r²SCAN+U predicts that tetragonal MgMoO₆Ta (P4₂nm) (at 300 K) has a grain-interior phonon thermal conductivity parallel to a at 100 nm grain size of 2.9 W/(m K), an intragrain lattice thermal conductivity along b for a grain size of 100 nm of 2.9 W/(m K) and an intragrain lattice thermal conductivity along c for a grain size of 100 nm of 2.2 W/(m K).

phonons at Γ and the response to a field (r²SCAN) gives La3BiO7 (Cmcm) a static relative permittivity supplied to AMSET of 21.9 and an effective polar phonon energy of 54 meV.

r2SCAN meta-GGA predicts that orthorhombic La₆MgY₅ (Immm) has an elastic tensor component C44 of 30.9 GPa, an elastic tensor component C55 of 24.3 GPa and an elastic tensor component C66 of 32.0 GPa.

r2SCAN meta-GGA gives Sr2MgN2 (I4/mmm) a cell volume per atom of 20 Å³/atom.

HSE06 hybrid DFT predicts that trigonal BeMgSe₃Zn (P3m1) (remark: without LO-TO splitting) has a maximum zone-center phonon frequency (no LO-TO splitting) of 525 1/cm.

r²SCAN+rVV10 shifted to the HSE06 gap gives orthorhombic Pb₄PoS₃ (Amm2) a theoretical E_onset − E_g of 0.37 eV, a photon energy hν at the 10 per micron onset of direct absorption of 1.77 eV, a linear absorption coefficient (direct transitions, 589 nm) of 26 per μm and a limiting efficiency of a 0.5-micrometre-thick solar cell based on the direct absorption spectrum of 18.1 %.

r²SCAN+rVV10 predicts that monoclinic silver tetrafluoroaurate (C2/c) has a valence-band density-of-states effective mass of 6.2 m0, an effective valence band density of states (300 K) of 3.9e+20 cm⁻³ and an energy spacing of the two uppermost valence bands of 0.00 eV.

PBEsol ΔSCF, scaled to measurement predicts that tetragonal FNa₅O₁₆Si₄Y₄ (I-4) has an estimated lowest 4f→5d absorption energy of Ce³⁺ of 3.72 eV.

r2SCAN meta-GGA gives tetragonal F₁₁Rh₂Sr (I4/mcm) an effective mass of electrons of 36.00 m0.

HSE06 hybrid DFT gives tetragonal yttrium oxyfluoride(1 0 1) surface (outermost layer F, subsurface O, from the bulk band edges) a CBM depth below vacuum of -0.9 eV.

DFT (PBEsol) gives trigonal CoCu₂Pt₂ (P-3m1) (+1.2% uniaxial strain along [0001]) a cell volume per atom of 13 Å³/atom.

MEAM (force field) gives cubic CoV (Pm-3m) (+3% uniaxial strain along [111]) an elastic strain energy of 6.777 meV per atom and a σ_uniaxial (tensile > 0) of 6.390 GPa.

r2SCAN meta-GGA predicts that tetragonal AgLa₂Si₂ (P4/mbm) has a silicon electric field gradient (V_zz) of -4.04 ×10²¹ V/m² and an asymmetry parameter of the electric field gradient at Si of 0.36.

r2SCAN meta-GGA predicts that tetragonal Ba₃Cl₂Dy₂O₅ (I4/mmm) (remark: has imaginary modes) has a most imaginary phonon frequency of -93 1/cm, a maximum phonon frequency of 727 1/cm and a highest Γ-point LO phonon wavenumber of 727 1/cm.

r2SCAN meta-GGA gives Y2IrSn4 (Amm2) a first-neighbor distance r(Ir–Sn) of 2.54 Å, a minimum Sn–Sn interatomic distance of 2.92 Å and a first-neighbor distance r(Y–Sn) of 3.19 Å.

r2SCAN meta-GGA predicts that Ag2Zn5Ga4 (C2/m) has a hyperbolic bandwidth of 0.00 eV and an average interband ε₂ between 800 and 2500 nm of 86.

r2SCAN meta-GGA gives monoclinic N₆PuSm₂Sr₃ (C2/m) a M_tot (excl. 4f) of 2 μB per formula unit and a magnetisation excluding the 4f contribution of 0.12 T.

HSE06 hybrid DFT gives a niobium–zinc defect pair (NbSn–ZnSn) in rutile stannic oxide (P4₂/mnm) a (+/0) thermodynamic transition level above the valence band edge of 0.42 eV, a (+/0) thermodynamic transition level below the conduction band edge of 2.42 eV, a (0/-) thermodynamic transition level above the valence band edge of 0.89 eV and a (0/-) thermodynamic transition level below the conduction band edge of 1.96 eV.

r²SCAN with HSE06 band edges predicts that a barium dopant on a cesium site (BaCs) in tetragonal CdCsH₅Rb₂ (I4/mcm) has a (+/0) thermodynamic transition level above the valence band edge of 3.44 eV and a (+/0) thermodynamic transition level below the conduction band edge of 0.34 eV.

HSE06 hybrid DFT gives a magnesium–vacancy defect pair (MgTi–VO) in rutile (titania) (remark: sensitive to the host's soft mode; the host may rearrange around Mg_Ti–v_O(+2)) a net magnetic moment of the defect with charge +2 of 0 Bohr magnetons.

r2SCAN meta-GGA predicts that dhcp praseodymium has a ρλ product along the least favorable axis of 14.2 ×10⁻¹⁶ Ω m².

r2SCAN meta-GGA predicts that rhombohedral strontium cyanate (R3c) (remark: signs depend on the cell's orientation) has a frequency-doubling coefficient d22 of -3.28 pm/V, a frequency-doubling coefficient d31 of 0.16 pm/V and a frequency-doubling coefficient d33 of 0.14 pm/V.

HSE06 with spin–orbit coupling gives CB electrons in orthorhombic S₃Sr₂Zn (Pnma) a Seebeck coefficient (1e+18 cm⁻³ doping, 300 K) of -406 μV K⁻¹, a Seebeck coefficient (1e+19 cm⁻³ doping, 300 K) of -216 μV K⁻¹ and a Seebeck coefficient (1e+20 cm⁻³ doping, 300 K) of -72 μV K⁻¹.

r2SCAN meta-GGA gives orthorhombic AgYb (Pnma) a free-carrier plasma energy without interband screening of 3.55 eV, a minimum principal-axis bare plasma energy ħω_p,min of 3.08 eV, a lowest plasmon energy of 4.28 eV, an above-plasmon transparency window width of 0.00 eV, a Q_LSP (−ε′/ε″) at 633 nm of 0.99 and a solar absorptance at zero transmittance of 30 %.

r²SCAN+U gives monoclinic O₁₁Sr₄V₄ (Pm) a K_0 of 143 GPa.

RPBE predicts that the (210) surface of Co2Ge (Pnma) has a RPBE ΔE_ads(*O) of 0.03 eV, a RPBE ΔE_ads(*C) of 1.89 eV and a carbon adsorption energy minus oxygen adsorption energy calculated with the RPBE functional of 1.863 eV.

r²SCAN+rVV10 gives tetragonal In₂₂O₃₂SnZn (P-42m) a formation enthalpy of -1.7 eV/atom.

r2SCAN meta-GGA gives hexagonal Pr₂Zn₁₇ (P6₃/mmc) an average QTAIM atomic volume of Pr of 21.0 Å3 and an average QTAIM atomic volume of Zn of 15.4 Å3.

r2SCAN meta-GGA gives a random mixed crystal of Cu₀.₇₅Ag₁.₂₅ZnSiS₄ (Pc) a cell volume per atom of 20 Å³/atom.

r2SCAN meta-GGA predicts that rhombohedral C₃HfNZr₃ (R3m) has a dip position in the reflection spectrum of 660 nm and a R at the reflectance dip of 28 %.

r2SCAN meta-GGA gives tetragonal AsAuFLa (P4/nmm) a D(E_F) with spin-orbit interaction of 0.007 per eV per atom.

r2SCAN meta-GGA gives orthorhombic LiO₄RhSn (Imma) a lithium electric field gradient (V_zz) of -0.032 ×10²¹ V/m², an asymmetry parameter of the electric field gradient at Li of 0.26, a size of the Li NMR quadrupolar coupling C_Q of 0.031 MHz, a highest zero-field quadrupole resonance frequency of the Li nuclei of 0.016 MHz, a rhodium electric field gradient (V_zz) of -1.33 ×10²¹ V/m² and an asymmetry parameter of the electric field gradient at Rh of 0.53.